DFT results

## B1 MgTe
r²SCAN and r²SCAN+rVV10 results
electronic contribution to the dielectric constant: 7.51
vibrational part of the static dielectric constant: 14.1
real part of the refractive index: 2.74
optical anisotropy Δn: 0.000
below-bandgap Fresnel reflectance: 0.216
electronic polarizability αe: 8.50 Å³ per formula unit

## silver magnesium gallium sulfide (AgMg₂GaS₄) [I-42m, #121]
r²SCAN results
electronic contribution to the dielectric constant: 4.77
vibrational part of the static dielectric constant: 2.55
real part of the refractive index: 2.18
optical anisotropy Δn: 0.063
below-bandgap Fresnel reflectance: 0.138
electronic polarizability αe: 23.5 Å³ per formula unit

## bismuth molybdenum fluoride (BiMoF₆) [R-3, #148]
HSE results
electronic contribution to the dielectric constant: 2.66
real part of the refractive index: 1.63
optical anisotropy Δn: 0.048
below-bandgap Fresnel reflectance: 0.058
electronic polarizability αe: 11.0 Å³ per formula unit

## Al₁₁O₁₅N [P1, #1]
HSE results
electronic contribution to the dielectric constant: 3.05
real part of the refractive index: 1.75
optical anisotropy Δn: 0.013
below-bandgap Fresnel reflectance: 0.074
electronic polarizability αe: 24.0 Å³ per formula unit

## HgSi₂O₅ [P2₁/c, #14]
r²SCANh results
electronic contribution to the dielectric constant: 2.66
lowest zone-center optical phonon frequency: -27 cm-1
highest Γ-point phonon frequency including LO–TO splitting: 1312 cm-1

## intermetallic HfAuAl [F-43m, #216]
r²SCAN results
electronic contribution to the dielectric constant: 17.7
vibrational part of the static dielectric constant: 3.26
real part of the refractive index: 4.20
optical anisotropy Δn: 0.000
below-bandgap Fresnel reflectance: 0.379
electronic polarizability αe: 12.3 Å³ per formula unit

## Sr₆As₃P [P2₁/c, #14]
r²SCAN and r²SCAN+rVV10 results
remark: has imaginary modes
electronic contribution to the dielectric constant: 6.93
real part of the refractive index: 2.63
optical anisotropy Δn: 0.048
below-bandgap Fresnel reflectance: 0.202
electronic polarizability αe: 54.2 Å³ per formula unit
maximum polar LO phonon wavenumber: 282 cm-1

## sodium copper arsenide (Na₂CuAs) [Cmcm, #63]
HSE results
electronic contribution to the dielectric constant: 8.06
real part of the refractive index: 2.84
optical anisotropy Δn: 0.680
below-bandgap Fresnel reflectance: 0.229
electronic polarizability αe: 13.9 Å³ per formula unit

## Sr2DySbO6 [P21/c]
HSE results
electronic contribution to the dielectric constant: 3.58
real part of the refractive index: 1.89
optical anisotropy Δn: 0.008
below-bandgap Fresnel reflectance: 0.095
electronic polarizability αe: 15.5 Å³ per formula unit

## NbRhSn half-Heusler
HSE results
electronic contribution to the dielectric constant: 19.7
real part of the refractive index: 4.44
optical anisotropy Δn: 0.000
below-bandgap Fresnel reflectance: 0.400
electronic polarizability αe: 12.1 Å³ per formula unit

## KLiSO4 [P31c]
HSE results
electronic contribution to the dielectric constant: 2.15
real part of the refractive index: 1.47
optical anisotropy Δn: 0.001
below-bandgap Fresnel reflectance: 0.036
electronic polarizability αe: 6.51 Å³ per formula unit
measured: KLiSO4 (II, P63): size of the birefringence 0.0006 (at 546.1 nm); KLiSO4 (P63): refractive index 1.474 (single crystal, greatest principal value, 298 K)

## lanthanum iron oxide (La₃FeO₆) [Cmc2₁, #36]
HSE results
electronic contribution to the dielectric constant: 3.95
real part of the refractive index: 1.99
optical anisotropy Δn: 0.036
below-bandgap Fresnel reflectance: 0.109
electronic polarizability αe: 18.8 Å³ per formula unit

## strontium vanadium oxide (SrV₂O₆) [C2/c, #15]
HSE results
electronic contribution to the dielectric constant: 2.98
real part of the refractive index: 1.73
optical anisotropy Δn: 0.163
below-bandgap Fresnel reflectance: 0.071
electronic polarizability αe: 15.1 Å³ per formula unit

## α-quartz GeO₂
HSE results
electronic contribution to the dielectric constant: 2.83
real part of the refractive index: 1.68
optical anisotropy Δn: 0.027
below-bandgap Fresnel reflectance: 0.065
electronic polarizability αe: 3.69 Å³ per formula unit
measured: refractive index 1.735 (quartz), size of the birefringence 0.04 (hexagonal); GeO2 (P42/mnm): electronic permittivity 4.4 (along c)

## ThRu4P12 [Im-3]
HSE results
electronic contribution to the dielectric constant: 16.0
real part of the refractive index: 4.00
optical anisotropy Δn: 0.000
below-bandgap Fresnel reflectance: 0.360
electronic polarizability αe: 52.3 Å³ per formula unit

## KNa2PO4 [P21/c]
r²SCAN results
electronic contribution to the dielectric constant: 2.29
lowest zone-center optical phonon frequency: 38 cm-1
highest Γ-point phonon frequency including LO–TO splitting: 1097 cm-1
average polar-mode frequency ⟨ω⟩: 87 cm-1

## Ruddlesden–Popper Nd₂Ti₂O₅S₂
r²SCAN results
electronic contribution to the dielectric constant: 6.20
vibrational part of the static dielectric constant: 79.7
real part of the refractive index: 2.49
optical anisotropy Δn: 0.006
below-bandgap Fresnel reflectance: 0.182
electronic polarizability αe: 26.1 Å³ per formula unit

## indium vanadium fluoride (InVF₃) [Pm-3m, #221]
HSE results
electronic contribution to the dielectric constant: 3.55
real part of the refractive index: 1.88
optical anisotropy Δn: 0.000
below-bandgap Fresnel reflectance: 0.094
electronic polarizability αe: 8.05 Å³ per formula unit

## magnesium iron titanium oxide (MgFeTi₄O₁₀) [Amm2, #38]
HSE results
electronic contribution to the dielectric constant: 4.67
real part of the refractive index: 2.16
optical anisotropy Δn: 0.081
below-bandgap Fresnel reflectance: 0.135
electronic polarizability αe: 24.2 Å³ per formula unit

## MgCd4Se5 [I-4]
r²SCAN and r²SCAN+rVV10 results
electronic contribution to the dielectric constant: 5.87
vibrational part of the static dielectric constant: 3.13
real part of the refractive index: 2.42
optical anisotropy Δn: 0.001
below-bandgap Fresnel reflectance: 0.173
electronic polarizability αe: 41.2 Å³ per formula unit

## cesium indium arsenide (Cs₆InAs₃) [P2₁/m, #11]
r²SCAN and r²SCAN+rVV10 results
electronic contribution to the dielectric constant: 6.55
vibrational part of the static dielectric constant: 6.26
real part of the refractive index: 2.56
optical anisotropy Δn: 0.307
below-bandgap Fresnel reflectance: 0.192
electronic polarizability αe: 60.5 Å³ per formula unit

## silver copper manganese oxide (Ag₂CuMnO₄) [P2/m, #10]
HSE results
electronic contribution to the dielectric constant: 6.79
real part of the refractive index: 2.61
optical anisotropy Δn: 0.245
below-bandgap Fresnel reflectance: 0.198
electronic polarizability αe: 15.1 Å³ per formula unit

## SrSi₇N₁₀ [Pc, #7]
r²SCAN results
electronic contribution to the dielectric constant: 3.94
vibrational part of the static dielectric constant: 11.3
real part of the refractive index: 1.98
optical anisotropy Δn: 0.018
below-bandgap Fresnel reflectance: 0.109
electronic polarizability αe: 25.1 Å³ per formula unit

## CrP5O15 [P21/m]
r²SCAN+U+rVV10 shifted to the HSE06 gap results
electronic contribution to the dielectric constant: 3.76
Δn (long-wavelength limit): 0.649
Δn at 589 nm: 1.747
absorption threshold for vertical transitions at α = 1 μm⁻¹: 1.51 eV
theoretical absorption edge offset above Eg: 0.00 eV
absorption threshold for vertical transitions at α = 10 μm⁻¹: 1.53 eV